formula; space group; case; measured; theory; result
MoZrTi2C4; C2/m, no. 12; -; -; HSE06; formation enthalpy -0.73 eV/atom
Cr2Rh3Ir4; C2/m; -; -; r²SCAN; electronic DOS at the Fermi energy 0.91 per eV per atom
Cs3MnH5; I4/mcm; -; -; r²SCAN; theoretical smallest valence-to-conduction band separation at the same k-point 2.55 eV
MgSO4 (anhydrous magnesium sulfate); F-43m, no. 216; -; MgSO4 (Cmcm): density 2.93 g/cm³, bulk modulus 64.11 GPa (neutron powder diffraction to 6.4 GPa at room temperature); r²SCAN; "shear modulus μ 13.5 GPa; elastic modulus (E) 38.0 GPa; Poisson's ratio ν 0.41; crystal density 1.68 g/cm^3; inverse volume compressibility 67.5 GPa; universal anisotropy factor AU 1.6"
AgCaF3; Pnma, no. 62; (010) facet, outermost layer F, subsurface Ca, from the bulk band edges; -; HSE06; surface electron affinity (EA) 2.64 eV
Hf3Sr2S8; C2/m, no. 12; at T = 300 K; -; r²SCAN+rVV10; "third-order force as a percentage of the second-order force for classical thermal displacements 18; % of heat-carrying phonon scattering from 4ph processes 6; percentage of lattice thermal conductivity from wave-like tunnelling 4"
NiNbGe; I4/mmm, no. 139; -; -; r²SCAN; "mean atoms-in-molecules (AIM) basin volume for Nb 14.9 Å³; mean atoms-in-molecules (AIM) basin volume for Ni 11.7 Å³; mean atoms-in-molecules (AIM) basin volume for Ge 16.2 Å³"
hexagonal lanthanum sesquioxide; P-3m1, no. 164; uniaxial strain ∥ [1-100]: -1.5%; unstrained La2O3 (P-3m1): electronic permittivity 4 (refractive index squared), refractive index 2.03 (at 589 nm, only one index listed); r²SCAN; "minimum optical phonon frequency ω_min at the Γ point (imaginary modes negative) 101.8 cm⁻¹; orientationally averaged electronic relative permittivity εr,∞ 4.446; directionally averaged long-wavelength refractive index 2.109"